Simulation summary

famatinite (Cu₃SbS₄), copper diffusion via vacancies, path: the easiest; r2SCAN on a learned potential's paths; migration barrier Em 0.93 eV
lithium indium molybdenum oxide (LiInMo₂O₈) (space group C2/c); r2SCAN; E_above_hull 0.0 meV atom⁻¹; atomization energy per atom 5.29 eV/atom; crystal density 5.35 g/cc [experiment: LiInMo2O8 (phase not stated): density = 4.21 g/cm³ (single crystal)]
Pd2SnSe3 (space group P-3m1), (0001) surface, 5.0 Å film; HSE06; density of states within about 0.2 eV of the Fermi energy 0.596 states/eV per atom
cadmium zinc tin oxide (CdZn₃Sn₂O₈) (space group R3̄m), Vac_O[0] (next to 1 Sn and 3 Zn), vs. pure elements, 28 atoms/cell; PBEsol; formation energy 2.7 eV
C₁₅H₁₆O₄ (space group P2₁); r2SCAN+rVV10 shifted to the HSE06 gap; RI at 589 nm (vibration direction 26° from a) 1.68; refractive index n along [010] at λ = 589 nm 1.70; index of refraction at 589 nm for light polarized 22° from the c-axis 1.74
trigonal HfS₂(0001)/orthorhombic K₂S₃(110) stack; r2SCAN+rVV10 with HSE06 band edges; valence band step from K₂S₃ to HfS₂ -0.981 eV; conduction band step from K₂S₃ to HfS₂ -1.50 eV
gadolinium vanadium oxide (GdVO₃) (space group Pm3̄m), lattice parameters set to PrVO₃ values; r2SCAN (remark: doubtful); largest local magnetic moment (spin contribution) 6.730 μ_B
Ag₄AuSn intermetallic (space group Amm2); r2SCAN; ε1 at 633 nm -19; dielectric loss factor ε″ at 633 nm wavelength 13
melt-quenched amorphous 70.1SiO₂–18.2Al₂O₃–11.7P₂O₅ (mol%); r2SCAN (remark: a learned potential made the glass); static dielectric constant 4.206
CsBrF₆ (space group R3̄m), lattice parameters set to CsClF₆ values; SCAN0; absorption edge at α = 10 μm⁻¹ 6.189 eV; reflectivity at 589 nm 6.117 %; refractive index at 589 nm 1.657; optical constant k at λ = 589 nm 0.000; refractive index at 193 nm 3.015; optical constant k at λ = 193 nm 1.144
GaSb(110) with a V overlayer; r2SCAN; specific interfacial energy 0.62 J m⁻²
cesium potassium lead arsenide (CsKPb₂As₂) (space group P3m1); r2SCAN+rVV10; E_above_hull 10 meV atom⁻¹; atomization energy per atom 2.81 eV/atom; crystal density 5.86 g/cc; ΔHf (incl. SOC) -0.452 eV/atom
BaMgPd2Zn2 (space group P-3m1), +1% biaxial strain in the (11-20) plane, other dimensions held; r2SCAN; density of states within about 0.2 eV of the Fermi energy 0.411 states/eV per atom; strain energy Es 1.542 meV atom⁻¹; mean in-plane stress σ∥ (positive = tensile) 1.173 GPa
Pb6S5Se (space group C2/m); PBEsol; average volume per atom 26 Å^3/atom
2H-WS₂ (space group P6₃/mmc); HSE06; calculated direct band gap 2.25 eV; calculated band gap in the presence of spin-orbit coupling 1.52 eV; calculated spin-orbit-corrected direct band-gap energy 2.03 eV [experiment: smallest direct gap = 1.97 eV (spectroscopic ellipsometry), band gap = 1.4 eV (indirect, bulk)]
calcium titanium sulfide (CaTiS₃) (space group P1); HSE06; calculated band gap 1.7 eV
C4H11ClSi (space group Pna21); r2SCAN+rVV10; E_above_hull 101 meV atom⁻¹; atomization energy per atom 3.93 eV/atom; crystal density 1.18 g/cc
potassium indium plutonium oxide (K₃InPu₂O₉) (space group P3̄m1); r2SCAN; total spin moment (SOC included) 1.86 μB per formula unit
C₈H₆N₂S₆ (space group P2₁/c), under 2 GPa pressure; LDA; calculated band gap 0.4 eV
Y3WO7 (space group C2221), (110) surface, ending in half a plane of O over 2 O and Y, from the bulk band edges; HSE06; surface ionization potential 4.6 eV
NaICl₃ (space group C2/m); HSE06; calculated band gap 1.9 eV
VCrAl (space group I4mm); r2SCAN; EFG tensor eigenvalue Vzz for V -1.01 ×10²¹ V/m²; electric field gradient asymmetry η at the vanadium nucleus 0.00; unsigned quadrupole coupling constant (QCC) of V 1.27 MHz; maximum vanadium nuclear quadrupole resonance (NQR) frequency 0.272 MHz; EFG tensor eigenvalue Vzz for Cr -2.63 ×10²¹ V/m²; electric field gradient asymmetry η at the chromium nucleus 0.00
high-temperature hexagonal BaAl₂O₄, under uniaxial strain of +0.75% in the [11̄00] direction; r2SCAN; lowest ω_opt(Γ) (< 0 if imaginary) 56.57 1/cm
MgTiAuZn intermetallic (space group F4̄3m); r2SCAN; unscreened free-carrier plasma energy ħω_p 4.16 eV; ħω of the lowest plasmon 12.88 eV; quasi-static Q_LSPR (−ε1/ε2) at 633 nm 0.11; solar absorptivity of the opaque material 46 %; luminous transmittance T_lum for a 10 nm thin film 34 %; ⟨ε2^inter⟩ (800–2500 nm) 31
Na2Pb2InBr7 (space group Imm2); r2SCAN+rVV10; average volume per atom 35 Å^3/atom
Ga₄GeSb₂Se (space group I4̄2m); r2SCAN+rVV10; rms vibrational amplitude of gallium in the c direction at 298 K 0.107 Å; u_rms,⊥c(Ga, 298 K) 0.108 Å; rms vibrational amplitude of germanium in the c direction at 298 K 0.101 Å; u_rms,⊥c(Ge, 298 K) 0.101 Å; rms vibrational amplitude of antimony in the c direction at 298 K 0.096 Å; u_rms,⊥c(Sb, 298 K) 0.099 Å
defect chalcopyrite MnGa₂S₄; r2SCANh; maximum local moment m_max 4.30 μ_B; net magnetization 0.00 T; FM stabilisation energy against the most favourable competing order -4 meV per magnetic atom
rubidium yttrium telluride (RbYTe₂) (space group R3̄m); PBEsol; B0 30 GPa
sodium zinc indium chloride (NaZn₂InCl₆) (space group C2/c); r2SCAN+rVV10; shortest Zn–Cl bond length 2.21 Å; shortest Na–Cl bond length 2.70 Å; shortest In–Cl bond length 3.01 Å
MgPb₄SSe₄ (space group I4/m); rSCAN (remark: doubtful: it includes the strain energy of another functional's geometry); E_f -0.8 eV/atom
cesium lead oxide (Cs₂Pb₂O₃) (space group I2₁3); r2SCAN+rVV10; specific isochoric heat capacity cv at T = 298 K 0.219 J g⁻¹ K⁻¹
hafnium nitride (Hf₄N) (space group Pm3̄m), (110) surface, top layer half a layer of Hf₂N, then 2 Hf; r2SCAN; azimuthally averaged tensile surface stress 0.6 N/m